r2SCAN run on Fe2SrAsP [No. 107] finished: maximum spin moment within an atomic sphere = 2.67 Bohr magnetons, stabilization energy of the best altermagnetic state over the best competing magnetic state = -216 meV per magnetic atom
r2SCAN run on AuNd2P2O [No. 12] (remark: has imaginary modes; may be too low, without LO-TO splitting) finished: ω_max = 461 cm-1
r2SCAN run on ordered In0.25Al0.75As0.25Sb0.75 [No. 8] finished: me* = 0.12 m_e
HSE06 run on Sm(IO3)3 [P21/c], S on O's site, site 4e at 0.36 0.66 0.05 (remark: 4f levels left out) finished: (+4/+3) thermodynamic transition level above the valence band edge = 0.95 eV, (+4/+3) thermodynamic transition level below the conduction band edge = 4.04 eV, (+3/+2) thermodynamic transition level above the valence band edge = 1.46 eV, (+3/+2) thermodynamic transition level below the conduction band edge = 3.53 eV, (+2/+1) thermodynamic transition level above the valence band edge = 1.78 eV, (+2/+1) thermodynamic transition level below the conduction band edge = 3.21 eV
r2SCAN run on InVNb2 [No. 123] finished: In 5p orbital occupancy per atom = 2.3, centre of gravity of the occupied In 5p states with respect to the Fermi energy = -2.94 eV
r2SCAN, for the best-conducting or the mean polarisation run on DyScSb [P4/nmm] (remark: above a zero of ε1 at 0.83 eV that is too damped to count) finished: lowest plasmon energy for the most conductive or the average polarisation = 14.80 eV
r2SCAN run on Ta3LaSr2O11 [No. 71] finished: La 5d orbital occupancy per atom = 1.0, occupied La 5d band center relative to the valence band maximum = -2.77 eV, La 4f orbital occupancy per atom = 0.2, occupied La 4f band center relative to the valence band maximum = -1.63 eV, Ta 5d orbital occupancy per atom = 2.3, occupied Ta 5d band center relative to the valence band maximum = -3.60 eV
r2SCAN run on In3AgPd4Sr2 [No. 115] finished: ⟨V_Bader⟩(Sr) = 20.0 Å³, ⟨V_Bader⟩(Pd) = 25.0 Å³, ⟨V_Bader⟩(Ag) = 22.5 Å³, ⟨V_Bader⟩(In) = 22.6 Å³
r2SCAN run on Ag2MgGeS4 [I-4] (remark: no self-trapped carrier was found) finished: hole self-trapping energy = 0.00 eV
r2SCAN+rVV10 run on C17H12Br2S5 [No. 2] finished: ⟨V_Bader⟩(C) = 10.6 Å³, ⟨V_Bader⟩(H) = 6.6 Å³, ⟨V_Bader⟩(S) = 26.3 Å³, ⟨V_Bader⟩(Br) = 35.9 Å³
r2SCAN run on Cu3Au-type SnNi3 finished: energy of the highest-frequency phonon mode = 34 meV
r2SCAN+rVV10 with HSE06 band edges run on 2H-SnS2 [P-3m1], interstitial H, in the growth that favours it most (remark: further charges may be stable) finished: defect formation energy at the valence band maximum (q = +1) = -0.52 eV
r2SCAN with HSE06 band edges run on MgMn/a-Al2O3 (remark: a learned potential made the glass; doubtful) finished: Schottky barrier Φp = 5.013 eV
SG4 run on NiCu2Al2, (010) film, about 7 Å thick ({001} on the underlying tetragonal axes), with Ga for the outermost Al finished: near-Fermi-level density of states (DOS, window half-width ≈ 0.2 eV) = 0.382 states/eV per atom
HSE06 run on CrAgP2S6 [No. 149] finished: calculated Eg^dir = 1.84 eV [experimental value: CrAgP2S6 (P2/c): optical gap = 1.32 eV (300 K, absorption onset from transmission and reflection)]
r2SCAN run on Co20Mn3B6 [No. 225], (110)-oriented surface, outermost layer Co, subsurface 4 Co and, on the other side, outermost layer Mn3Co6B2, subsurface Co finished: mean E_surf = 2.50 J/m2, mean tensile surface stress averaged over in-plane directions = 2.0 N/m